We ran MACE-MPA-0 (machine-learned potential) on InGa$_2$AlO$_6$ (R-3) (-0.75% (0001) biaxial strain) and found that its volume is 10.7 Å³/atom.
When NbSiSb (P4/nmm) is calculated with r2SCAN+SOC, the volume is 18.3 Å³/atom.
We ran DFT-HSE06 on Ge$_2$Pb$_5$C (Pmm2) (remark: doubtful: it relaxed to a cell whose proportions differ from the given one's by over 8%) and found that its volume is 27.6 Å³/atom.
When Y$_2$PdMn$_3$Ga$_4$ (P-4m2) is calculated with DFT-PBEsol, the volume is 17.5 Å³/atom.
We ran PET-OMat-S+D3(BJ) (machine-learned potential) on Ga6TeSe2S3 (P3m1) (+0.5% uniaxial strain along [1-100]) and found that its volume is 23.8 Å³/atom.
When a disordered solid solution of Fe$_{1.5}$Cu$_{1.5}$Sn (P6$_3$/mmc) is calculated with DFT-r2SCAN, the volume is 14.2 Å³/atom.
When CuTiTeO5 (P-1) is calculated with r2SCAN+rVV10, the volume is 11.8 Å³/atom.
When LaInTe2 (R3m) is calculated with DFT (LDA), the volume is 34.7 Å³/atom.
We ran DFT-r2SCAN on Fe$_6$CN$_3$ (P1) and found that its volume is 10.0 Å³/atom.
When Y$_2$Cu$_2$Te (P-6m2) is calculated with DFT-HSE06, the volume is 23.4 Å³/atom.
When Ti3Pt (Pm-3n) is calculated with DFT-PBEsol, the volume is 15.4 Å³/atom. In experiments on it, the volume is 15.91 Å³/atom (diffraction).
When ScSiSe$_3$ (R-3) is calculated with rev-vdW-DF2, the volume is 24.3 Å³/atom.
When CuAuZnGeS$_4$ (I-4) is calculated with DFT-PBEsol, the volume is 19.4 Å³/atom.
When In$_4$N$_2$PAs (P1) is calculated with DFT-r2SCAN, the volume is 21.0 Å³/atom.
When bcc Nb (-0.8% (110) biaxial strain) is calculated with MACE-MPA-0 (machine-learned potential), the volume is 18.2 Å³/atom. Experiment gives unstrained Nb (Im-3m) a volume of 18.07 Å³/atom (diffraction).
When SbTe$_2$ (C2/m) is calculated with r2SCAN+D4, the volume is 33.6 Å³/atom.